Simulation summary

DFT-HSE06 predicts that CoNiAl (P3m1) (remark: doubtful: the cell isn't fully relaxed) has a density of states within about 0.2 eV of the Fermi energy of 0.304 states/eV per atom, a spin polarization around the Fermi energy of -8.40 % and a maximum spin magnetic moment on a single atom of 1.955 Bohr magnetons.
DFT-r2SCAN gives BiCdS2Cl (Pnma) a mean Bader basin volume V_Bader of Bi of 23.0 Å3, a mean Bader basin volume V_Bader of Cd of 16.7 Å3, a mean Bader basin volume V_Bader of S of 26.4 Å3 and a mean Bader basin volume V_Bader of Cl of 28.5 Å3.
DFT-r2SCAN predicts that Cu5Au5Al2 (C2/m) has a worst-axis ρ_0λ of 10.6 ×10⁻¹⁶ Ω m².
r²SCAN+D4 gives (As4S5)(S8)3 (P1) a density ρ of 2.26 g/cm³ and a formation energy with respect to competing phases of 24 meV/atom.
r²SCAN+rVV10 shifted to the HSE06 gap predicts that C14H12BrNO (P-1) has a direct absorption onset at α = 1 μm⁻¹ of 2.80 eV, a calculated onset–gap separation (E_onset − E_gap) of 0.01 eV, a direct absorption onset at α = 10 μm⁻¹ of 4.11 eV, an absorption coefficient at 589 nm from direct transitions of 0.00 per μm and a limiting efficiency of a 0.5-micrometre-thick solar cell based on the direct absorption spectrum of 5.1 %.
DFT-r2SCAN gives MgPdCuAl (F-43m) an interband imaginary permittivity ε″ at 3 eV of 14 and an interband imaginary permittivity ε″ at 5 eV of 5.8.
r²SCAN+rVV10 with HSE06 band edges predicts that a Bi vacancy defect (Vac(Bi)) in Bi4SnTe7 (P-3m1) (Wyckoff 2d, x = 1/3, y = 2/3, z = 0.16) has a (+/3-) thermodynamic transition level above the valence band edge of 0.15 eV and a (+/3-) thermodynamic transition level below the conduction band edge of 0.66 eV.
DFT-r2SCAN predicts that layered perovskite K2SrTa2O7 (6 GPa) has a unit-cell parameter a of 3.935 angstrom, a lattice parameter c of 21.21 angstrom, a density ρ of 6.468 g/cm³, a mean distance to the closest neighbouring atom of 2.103 angstrom, a minimum first-shell distance around K of 2.568 angstrom and a distance from K to its farthest first-shell neighbor of 2.966 angstrom. Experiment gives K2SrTa2O7 (I4/mmm) at ambient pressure a = 3.986, c = 21.785 Å (powder X-ray diffraction).
r²SCAN+U predicts that Cu3Ni(OH)6Br2 (R-3m) has a total magnetic moment per atom of 0.0 μB/atom.
DFT-r2SCAN predicts that Ce2HoYN4 (P2/m) has a ΔE_f of -1.8 eV per atom.
DFT-r2SCAN predicts that Zr4TaFe5 (P4/mmm) (remark: metallic, and in good metals electrons carry most of the heat) has a bulk/shear modulus ratio of 2.44, a longitudinal elastic wave velocity (v_l) of 5.12 km s⁻¹, a transverse speed of sound of 2.64 km s⁻¹, a Debye-averaged speed of sound of 2.95 km s⁻¹, a Debye characteristic temperature of 351 K and an amorphous limit of the lattice thermal conductivity of 0.92 W/mK.
DFT-r2SCAN gives SmCo4B4 (P42/n) a largest local spin moment inside an atomic sphere, neglecting 4f moments of 0.47 Bohr magnetons.
r²SCAN+rVV10 with HSE06 band edges gives F on the Te site (F(Te)) in Cs2Te2 (Pbam) (under the most favorable growth conditions for the defect) a defect formation energy at the valence band maximum (q = +1) of 1.08 eV, a defect formation energy at the valence band maximum (q = 0) of 1.12 eV and a defect formation energy at the valence band maximum (q = -1) of 1.91 eV.
N12 predicts that VMnAs (P4/nmm) has a ΔE_f of -0.4 eV per atom.
SCAN predicts that SnSi2 (I-4m2) has a calculated band gap of 0.5 eV.
r²SCAN+rVV10 predicts that Mg5Al2Sb6 (Pbam) has a worst-axis ρ_0λ of 314 ×10⁻¹⁶ Ω m².
BEEF-vdW predicts that HfZrTi2S4Se4 (C2/m) has a density of states within about 0.4 eV of the Fermi energy of 0.354 states/eV per atom.
DFT-r2SCAN predicts that La2MgIr5B2 (P4/mbm) has a magnitude of C_Q(Mg) of 2.61 MHz, a frequency of the uppermost Mg NQR line of 0.782 MHz, an electric field gradient (EFG) V_zz at boron nuclei of 0.36 ×10²¹ V/m², a magnitude of C_Q(B) of 0.353 MHz and a frequency of the uppermost B NQR line of 0.178 MHz.
r²SCAN + spin-orbit coupling predicts that holes in LiYSiO4 (P21/c) has a S (600 K, doping 1e+18 cm⁻³) of 741 μV K⁻¹, a S (600 K, doping 1e+19 cm⁻³) of 542 μV K⁻¹, a S (600 K, doping 1e+20 cm⁻³) of 346 μV K⁻¹ and a S (600 K, doping 1e+21 cm⁻³) of 167 μV K⁻¹.
r²SCAN+rVV10 predicts that Ho3O4Cl (Cmcm) has a density ρ of 7.52 g/cm³ and a formation energy with respect to competing phases of 19 meV/atom.
PET-OMat-S (machine-learned potential) predicts that K4Na2PBi (P-6m2) has a lowest zone-centre optic mode frequency (negative when imaginary) of 45.80 1/cm.
DFT-r2SCAN gives ZrAsP (Pnma) an ω_p of 2.01 eV, a Fermi velocity v_F (rms) of 5.29 ×10⁵ m/s, a product of resistivity and mean free path of 68.1 ×10⁻¹⁶ Ω m², a lowest plasma frequency ω_p of 1.32 eV, a maximum Drude plasma frequency of 2.34 eV and a figure of merit ρλ along the optimal transport axis of 47.7 ×10⁻¹⁶ Ω m².
DFT-r2SCAN gives La2Pd5Cu2In (P4/mbm) a shortest Pd–Cu bond length of 2.56 angstrom, a shortest La–Cu bond length of 2.78 angstrom and a shortest Pd–In bond length of 2.88 angstrom.
G0W0 and the Bethe-Salpeter equation, for the lowest exciton, which may be dark or indirect predicts that RbBa2P5O15 (Pc) (r2SCAN-optimized structure) has a calculated optical energy gap of 7.70 eV.
DFT-HSE06 predicts that a (10-10)-oriented BaCrS3 surface (P63/mmc) (slab thickness = 11.4 Å) has a total magnetic moment per atom of 0.4 μB/atom.
DFT-PBEsol gives VRuIr2O8 (Immm) (remark: doubtful) a bulk modulus B_0 of 285 GPa.
r²SCAN+rVV10 with HSE06 band edges gives the Bi self-interstitial (Bi(i)) in BiCuO2 (P21/m) (remark: further charges may be stable) a (3+/+) thermodynamic transition level above the valence band edge of 0.78 eV, a (3+/+) thermodynamic transition level below the conduction band edge of 1.05 eV, a (+/-) thermodynamic transition level above the valence band edge of 1.48 eV and a (+/-) thermodynamic transition level below the conduction band edge of 0.35 eV.
DFT-r2SCAN gives ZnWN2 (R3m) a bulk modulus B_0 of 273 GPa.
DFT-r2SCAN gives lanthanum oxyhydride (P4/nmm) (300 K) a lattice thermal conductivity along the a axis within a single 100 nm grain of 6.1 W/mK, a phonon thermal conductivity in the b direction inside one 100 nm grain of 6.1 W/mK and a lattice thermal conductivity along the c axis within a single 100 nm grain of 5.1 W/mK.
DFT-r2SCAN predicts that Ag2PtO4 (C2/m) has an elastic tensor component C44 of 33.1 GPa, an elastic tensor component C55 of 47.6 GPa, an elastic tensor component C66 of 9.5 GPa, an elastic tensor component C15 of -25.1 GPa, an elastic tensor component C25 of -27.9 GPa and an elastic tensor component C35 of -53.1 GPa.
DFT-HSE06 gives a (21-30)-oriented 2H-copper aluminum oxide surface (top layer CuO2, then 2 Al, from the bulk band edges) a surface EA of 1.9 eV.
DFT-r2SCAN predicts that Mg2AgGe2 (P4/mbm) has an electric field gradient (EFG) V_zz at magnesium nuclei of 0.74 ×10²¹ V/m², an asymmetry parameter η of the Mg EFG tensor of 0.27, a magnitude of C_Q(Mg) of 3.56 MHz, a frequency of the uppermost Mg NQR line of 1.05 MHz, an electric field gradient (EFG) V_zz at silver nuclei of 10.6 ×10²¹ V/m² and an asymmetry parameter η of the Ag EFG tensor of 0.00.